{"formula": "Ga7N3Sb4", "sg": "R3", "xc": "r2SCAN meta-GGA", "volume [Å³ per atom]": 19.6}
{"formula": "monoclinic LuOF", "sg": "No. 14", "xc": "GGA-PBEsol", "volume [Å³ per atom]": 13.2}
{"formula": "orthorhombic C6H6ClN", "sg": "No. 62", "experimental value": "volume 10.21 Å³/atom (120 K, diffraction)", "xc": "r2SCAN+rVV10", "volume [Å³ per atom]": 9.7}
{"formula": "(Lu0.35Bi0.65)2Sn2O7", "sg": "No. 227", "case": "randomly mixed alloy", "xc": "r2SCAN meta-GGA", "remark": "The cell didn't keep the structure that is given, since the atoms of one kind of site moved 0.27 Å together, so its values are those of a distorted form", "volume [Å³ per atom]": 13.4}
{"formula": "ilmenite-type NbLiO3", "sg": "No. 148", "experimental value": "volume 11.26 Å³/atom (diffraction)", "xc": "r2SCAN+D3(BJ)-ATM", "volume [Å³ per atom]": 11.0}
{"formula": "WSi3C4", "sg": "R3m", "xc": "GFN1-xTB (tight binding)", "volume [Å³ per atom]": 11.9}
{"formula": "WMoO6", "sg": "P3m1", "case": "P3m1 order with 67% unlike pairs", "xc": "GGA-PBEsol", "volume [Å³ per atom]": 14.0}
{"formula": "cubic Fe4O16As3", "sg": "No. 215", "xc": "r2SCAN+U", "volume [Å³ per atom]": 20.5}
{"formula": "orthorhombic GaLi3SiO5", "sg": "No. 33", "xc": "HSE06 hybrid DFT", "volume [Å³ per atom]": 10.2}
{"formula": "Ti2MoSi", "sg": "P4/mmm", "xc": "r2SCAN meta-GGA", "volume [Å³ per atom]": 15.0}
{"formula": "rhombohedral CoIrSi4", "sg": "No. 166", "xc": "GGA-PBEsol", "volume [Å³ per atom]": 13.9}
{"formula": "InAu2Sb", "sg": "Pmmn", "xc": "MACE-MPA-0 (machine-learned potential)", "volume [Å³ per atom]": 23.8}